According to PET-OMat-S (machine-learned potential), Hf2TaWN2 (P4mm) has an elastic modulus C44 of 65.07 GPa, a Poisson's ratio (Hill) of 0.317, a longitudinal acoustic velocity (polycrystalline average) of 4.559 km/s, a transverse sound velocity vt of the polycrystalline aggregate of 2.360 km/s and a Debye temperature from elastic constants of 324.8 K. According to r2SCAN+rVV10, Cs2BiTaO6 (Fm-3m) has a crystallographic density Dx of 8.50 g/cm³, a formation energy with respect to competing phases of 148 meV atom⁻¹ and an E_coh per atom of 4.90 eV atom⁻¹. At the PBEsol level, InGaO3 (R3c) shows a unit cell dimension a of 5.262 angstrom and a c-axis length of 13.79 angstrom. According to the learned potential PET-MAD, at its own relaxed structure and not DFT's, Cu2TiF7 (P21) has a V0 (MLIP-relaxed structure) of 12.35 A^3/atom, a MLIP formation energy (MLIP-relaxed structures) of -2.565 eV atom⁻¹ and a formation energy with respect to competing phases, with relaxations and energies from the same ML interatomic potential of 15 meV atom⁻¹. At the HSE06 level, zincblende BN shows a calculated minimum direct band gap of 10.65 eV and a crystallographic density Dx of 3.54 g/cm³. Experiment gives BN (F-43m) a density of 3.49 g/cm³ (cubic (c-BN)). Experiment gives BN (hexagonal (layered), P63/mmc) a smallest direct gap of 6.42 eV (film, 300 K, photocurrent excitation spectroscopy). At the r2SCAN+D4 level, AgBiSeS (Pmn21) shows a ΔEf of -0.30 eV atom⁻¹. At the HSE06 level, rhombohedral Ba2BiTaO6 shows a calculated minimum direct band gap of 3.64 eV, a crystallographic density Dx of 8.05 g/cm³ and a formation energy with respect to competing phases of 25 meV atom⁻¹. Measurements on Ba2BiTaO6 (R-3) find a band gap of 3.2 eV (film, 40 nm, optical absorption). According to r2SCAN+rVV10, CuTe (P-3m1) has a ΔEf of -0.06 eV atom⁻¹. When CuTe (Pmmn) is measured, the formation enthalpy is -23.5 kJ/mol (at 298 K, from the electromotive force of cells). According to r²SCAN, MnSbO4 (I41md) has a crystallographic density Dx of 6.05 g/cm³, a formation energy with respect to competing phases of 8 meV atom⁻¹, an E_coh per atom of 4.64 eV atom⁻¹ and a D(EF) of 0.12 per eV per atom. According to HSE06, ThOTe (P4/nmm) has a calculated minimum direct band gap of 1.42 eV. When ThOTe (P4/nmm) is measured, the optical gap is 1.45 eV (at an unstated temperature, by optical absorption, on a single crystal). According to r²SCAN, NbNiSi (Pnma) has a crystallographic density Dx of 7.43 g/cm³, an E_coh per atom of 6.01 eV atom⁻¹ and a D(EF) of 0.61 per eV per atom. At the PBE level, CuZnTeI (P3m1) shows a crystallographic density Dx of 5.47 g/cm³, a formation energy with respect to competing phases of 68 meV atom⁻¹ and an E_coh per atom of 2.39 eV atom⁻¹.